- Ni<sub>3</sub>Cu (space group R-3m): r2SCAN meta-GGA bare intraband plasma frequency ħω_p 6.14 eV, lowest unscreened intraband plasma energy over electric-field directions 5.96 eV, −ε<sub>1</sub>/ε<sub>2</sub> at 633 nm 0.77, opaque-surface solar absorptance α<sub>sol</sub> 29 %, T<sub>lum</sub> (film thickness 10 nm) 28 %, width of the energy range where the principal components of Re ε differ in sign 0.00 eV
- TaWV<sub>2</sub>S<sub>8</sub> (space group Pmm2): r2SCAN meta-GGA (remark: doubtful: it includes the strain energy of another functional's geometry) E<sub>form</sub> -1.05 eV per atom
- La<sub>3</sub>FeIn<sub>3</sub>Ge<sub>2</sub> (space group P-62m): r2SCAN meta-GGA volumetric mass density 7.16 g/cm^3
- Fe2Co2Ge (space group R-3m): r2SCAN, with independent particles film k at 365 nm 2.74, real part of the film's complex refractive index at 365 nm 2.42
- ordered YTiGe<sub>0.5</sub>Si<sub>0.5</sub> (space group P4mm): PET-OMat-S (machine-learned potential) minimum optical phonon frequency ω<sub>min</sub> at the Γ point (imaginary modes negative) 114.0 cm^-1
- CrF<sub>6</sub> (space group R-3), under an applied pressure of 2 GPa: r2SCAN+rVV10 (remark: doubtful) unit cell dimension a 4.605 angstrom, c 12.66 angstrom, volumetric strain -8.011 %
- ordered Ta<sub>0.5</sub>Nb<sub>0.5</sub> (space group Cmmm): r2SCAN meta-GGA volumetric mass density 12.60 g/cm^3, decomposition energy ΔE<sub>d</sub> (compound minus competing phases) 9 meV per atom, E<sub>coh</sub> 7.19 eV per atom, N(E<sub>F</sub>) 1.34 per eV per atom
- Li<sub>3</sub>TaO<sub>4</sub> (space group P2/c): r2SCAN meta-GGA mean atomic volume 9.3 Å^3/atom [expt.: Li3TaO4 (C2/c): volume 9.39 Å³/atom (diffraction)]
- Fr2RbAlCl6 (space group Fm-3m): r2SCAN+rVV10 effective mass of electrons 0.38 mₑ
- Ca<sub>2</sub>YTe<sub>3</sub> (space group Immm): r2SCAN+rVV10 worst-axis resistivity scaling figure of merit ρ<sub>0</sub> × λ 32.2 ×10⁻¹⁶ Ω m²
- V6Mo2Mn (space group C2/m): r2SCAN meta-GGA worst-axis resistivity scaling figure of merit ρ<sub>0</sub> × λ 12.8 ×10⁻¹⁶ Ω m²
- Cr<sub>2</sub>TiO<sub>4</sub> (space group I4<sub>1</sub>/amd), at 300 kelvin: r2SCAN+U median mean free path of heat-carrying phonons 14 nm, median speed of heat-carrying phonons 3.1 km/s, median relaxation time of heat-carrying phonons 5.0 ps
- CaIn2O4 (space group Fd-3m), O vacancy: r2SCAN with HSE06 band edges (remark: further charges may be stable) double donor level (+2/+1) above E<sub>v</sub> 2.10 eV, double donor level (+2/+1) below E<sub>c</sub> 1.46 eV, donor level (+1/0) above E<sub>v</sub> 2.65 eV, donor ionization energy (+1/0) 0.91 eV
- BaGeTeO<sub>6</sub> (space group P-6c2): r2SCAN meta-GGA ion-clamped dielectric constant 3.26, ionic dielectric constant 5.78, RI 1.80, linear birefringence 0.109, sub-bandgap reflectance 0.082, high-frequency polarizability α<sub>∞</sub> 13.5 Å³ per formula unit
- K3SbSe3 (space group P213), at 300 K: r2SCAN+rVV10 median mean free path of heat-carrying phonons 13 nm, median speed of heat-carrying phonons 1.5 km/s, median relaxation time of heat-carrying phonons 7.5 ps
- LiTl<sub>3</sub>U<sub>2</sub>Se<sub>6</sub> (space group C2/m): r2SCAN+rVV10 principal EFG component V<sub>zz</sub> at the Li site -0.02 ×10²¹ V/m²
- MnPt<sub>5</sub> (space group Cmmm): HSE03 density of states N(E) averaged over approximately E<sub>F</sub> ± 0.2 eV 0.524 states/eV per atom, spin polarisation near the Fermi level 13.63 %, largest single-site spin moment (m<sub>max</sub>) 4.351 μB
- amorphous Ni50W24Ta14B12: r2SCAN meta-GGA (remark: a learned potential made the glass) specific mass 13.4 g/cm^3
- Mg<sub>3</sub>PdAl<sub>3</sub>Si<sub>2</sub> (space group P-62m): r2SCAN meta-GGA worst-axis resistivity scaling figure of merit ρ<sub>0</sub> × λ 25.6 ×10⁻¹⁶ Ω m²
- AuAg<sub>4</sub>In<sub>7</sub> (space group Amm2), neutral In monovacancy (VIn) (6-fold site), cell size N<sub>atoms</sub> = 24: r2SCAN meta-GGA density of states N(E) averaged over approximately E<sub>F</sub> ± 0.4 eV 0.358 states/eV per atom
- Rb<sub>2</sub>PuSi<sub>3</sub>O<sub>9</sub> (space group P6<sub>3</sub>/m): r2SCAN shifted to the HSE06 gap long-wavelength index of refraction 1.62, ion-clamped dielectric constant 2.63, index of refraction n for 589 nm light 1.64, optical birefringence (λ → ∞) 0.042, double refraction for 589 nm light 0.048, Abbe number V<sub>d</sub> 53
- K2PbO3 (space group Cmc21): r2SCAN meta-GGA (remark: without LO-TO splitting) highest-frequency Γ mode without LO–TO splitting 595 cm^-1
- Ag<sub>3</sub>CuF<sub>8</sub> (space group R-3m), neutral native Ag interstitial (Ag<sub>i</sub>), cell size N<sub>atoms</sub> = 24: r2SCAN meta-GGA largest single-site spin moment (m<sub>max</sub>) 1.060 μB
- CdTe, As migration by the interstitial mechanism, zinc-blende, charge -1: r2SCAN meta-GGA (remark: this method missed its lab check) 3D migration barrier 0.53 eV
- C35H30BrFN4O4 (space group P1): r2SCAN+rVV10 H–N nearest-neighbor distance 1.02 angstrom, C–H nearest-neighbor distance 1.08 angstrom, C–O nearest-neighbor distance 1.22 angstrom, C–N nearest-neighbor distance 1.29 angstrom, C–C nearest-neighbor distance 1.38 angstrom, C–F nearest-neighbor distance 1.39 angstrom
- ScCrB<sub>4</sub> (space group Pbam): r2SCAN meta-GGA bulk modulus 218 GPa
- BiMoSbSe<sub>5</sub> (space group Pbam): r2SCAN+rVV10 largest local moment 1.13 μB, J<sub>s</sub> 0.00 T, Fermi-level spin polarization magnitude 0.00 %, energy of the lowest non-ferromagnetic order relative to the ferromagnetic state -11 meV per magnetic atom
- Li<sub>2</sub>RbBrCl<sub>2</sub> (space group Immm), +0.8% uniaxial strain along [010]: N12-SX computed direct band gap 6.136 eV
- AuIn (space group P6<sub>3</sub>/mmc): r2SCAN meta-GGA D(E<sub>F</sub>) 0.41 per eV per atom
- 2H beta-GaSe, N at the Se position (NSe): r2SCAN+rVV10 with HSE06 band edges acceptor ionization energy (0/−1) 0.22 eV, acceptor level (0/−1) below E<sub>c</sub> 1.66 eV
- BaSrMgGa<sub>2</sub>Sb<sub>4</sub> (space group Cm): SevenNet-l3i5 (machine-learned potential) (remark: doubtful: it relaxed to a cell whose proportions differ from the given one's by over 8%) minimum optical phonon frequency ω<sub>min</sub> at the Γ point (imaginary modes negative) 36.97 cm^-1
- MnCo (space group Pmma), -0.5% biaxial strain in the (001) plane: r2SCAN meta-GGA d<sub>max</sub> from Co to its first coordination shell 2.466 angstrom, strain component in the direction normal to (001) 0.307 %